With r2SCAN shifted to the HSE06 gap, we obtain for Li₃LaSm₂Se₆ (#12) (remark: 4f levels left out) a calculated onset above band gap of 0.92 eV, an onset of direct absorption at 10 per μm of 3.28 eV, a direct absorption at 589 nm of 0.00 per μm and an efficiency of an ideal solar cell 0.5 μm thick by direct absorption of 2.2 %. Calculations on scheelite-type CaZnF₄ with r2SCAN+rVV10 yield a calculated band gap of 6.03 eV. Calculations on AgOsCl₂F₆ (#65) with r2SCAN+rVV10 yield a mean Bader basin volume (Ag) of 18.8 Å³, a mean Bader basin volume (Os) of 10.6 Å³, a mean Bader basin volume (Cl) of 28.7 Å³ and a mean Bader basin volume (F) of 15.7 Å³. Calculations on Heusler Co₂NbAl(110) surface with r2SCAN meta-GGA yield a surface energy of 2.64 J/m2. Calculations on Te (Pm-3m) with r2SCAN+rVV10 yield an interband ε2 (0.5 eV) of 66, an interband ε2 (0.75 eV) of 16, an interband ε2 (1 eV) of 5.9, an interband ε2 (1.25 eV) of 2.9, an interband ε2 (1.5 eV) of 1.6 and an interband ε2 (2 eV) of 0.68. With r2SCAN+rVV10 shifted to the HSE06 gap, we obtain for SrMg₂Sb₂ (#164) a refractive index at long wavelengths of 2.96, an electronic permittivity of 8.78, a refractive index at 589 nm of 3.53, a birefringence at long wavelengths of 0.034, a birefringence at 589 nm of 0.060 and an onset of direct absorption at 1 per μm of 2.39 eV. Calculations on FeGa3N4 (P3m1) with r2SCAN, by a search for non-collinear orders yield a net moment with spins free to turn of 0.00 μB per formula unit. With HSE06 hybrid DFT, we obtain for silver chromium diselenide (#194) a calculated least direct gap of 1.84 eV. Experimentally, AgCrSe2 (R3m) has a smallest direct gap of 0.84 eV (film, 100 nm, optical absorption edge). Calculations on Mg2VF6 (P42/mnm) with r2SCAN+U yield a volume of 11.4 Å³/atom. Calculations on Rb₂CaMgSb₂ (#115) with r2SCAN+rVV10 yield an energy above hull of 6 meV/atom, a cohesive energy of 2.74 eV/atom, a density of 3.61 g/cm³ and a formation energy with spin-orbit coupling of -0.857 eV/atom. Calculations on hexagonal CsMgPO₄·6H₂O with r2SCAN+rVV10 yield an electrons per atom (filled shells, Cs 5p) of 6.0, a band centre from the valence band top (filled shells, Cs 5p) of -6.12 eV, an electrons per atom (filled shells, H 1s) of 0.4, a band centre from the valence band top (filled shells, H 1s) of -6.62 eV, an electrons per atom (filled shells, P 3p) of 1.1 and a band centre from the valence band top (filled shells, P 3p) of -4.29 eV. Calculations on Ni₁₃Ir₃ (#38) with r2SCAN meta-GGA yield a bulk modulus of 234 GPa. Calculations on Ba₆Y₃Cu₉O₂₀ (#47) with HSE06 hybrid DFT yield a calculated band gap of 0.00 eV. With r2SCAN+rVV10, we obtain for Y2PdTe (Cmcm) an elastic constant (C44) of 37.2 GPa, an elastic constant (C55) of 57.6 GPa and an elastic constant (C66) of 25.5 GPa. With r2SCAN meta-GGA, we obtain for ordered Mg₀.₁₂₅Cd₀.₈₇₅O (#156) a mean electron mass of 0.14 m_e. Calculations on Sr₂Mn₃(HPO₄)₂(PO₄)₂ (#14) with r2SCAN+U yield a largest spin moment within a sphere of 4.29 μB, a mean spin splitting in the top 1 eV of filled states of 0.007 eV, a mean spin splitting in the bottom 1 eV of empty states of 0.007 eV and a best other order less best altermagnet of 0.0 meV per magnetic atom.